Calculated properties

Within PBEsol, AlScO$_{3}$ (space group Pm-3m, cubic) is found to have a volume per atom of 9.4 Å³ per atom. Experimentally, AlScO3 (Pnma) has a volume of 9.30 Å³/atom (293 K, diffraction).